Simulation summary

[DFT-PBEsol] FeSb₂O₆ in P312, No. 149: volume = 11.5 Å^3/atom
[PET-OMat-S (machine-learned potential)] SnGe in R-3m: volume = 30.4 Å^3/atom
[PET-OMat-S (machine-learned potential)] Na₂ScCl₅ in P4/mmm, No. 123: volume = 30.3 Å^3/atom
[r2SCAN+rVV10] SrLa₂P in R3m, No. 160: volume = 39.0 Å^3/atom
[DFT-r2SCAN] Pd₃Pt in Cmmm, No. 65: volume = 15.0 Å^3/atom
[DFT-PBEsol] InPO4 in F-43m: volume = 22.4 Å^3/atom [lab value: InPO4 (Cmcm): volume 11.75 Å³/atom (diffraction)]
[DFT-r2SCAN] Ba₄AgAu₃ in Pm, No. 6: volume = 34.1 Å^3/atom
[MS0] AuInTe₂ in P1, No. 1, under biaxial strain of -0.8% in the (001) plane: volume = 32.1 Å^3/atom
[optPBE-vdW] hafnia in Pca2₁, No. 29, uniaxial strain ∥ [100]: +1%: volume = 11.4 Å^3/atom [lab value: unstrained HfO2 (P21/c): volume 11.53 Å³/atom (diffraction)]
[PET-OMat-S (machine-learned potential)] NaLiNb₂O₆ in R3, No. 146: volume = 12.6 Å^3/atom
[DFT-r2SCAN] Ag₄Cl₃F₂ in C2/c, No. 15: volume = 20.6 Å^3/atom
[DFT-r2SCAN] Ca₃Ga₂Al₉ in Immm, No. 71: volume = 20.1 Å^3/atom
[SevenNet-l3i5 (machine-learned potential)] Zn₂Sn₂S₃Se in Cm, No. 8: volume = 24.2 Å^3/atom
[r2SCAN+rVV10] CsPbAsSe3 in P213: volume = 37.1 Å^3/atom
[DFT (LDA)] Cu₃Ni₃Sn₂ in Fmmm, No. 69: volume = 12.6 Å^3/atom
[DFT-HSE06] BaCaLaNbO₆ in Cm, No. 8: volume = 15.1 Å^3/atom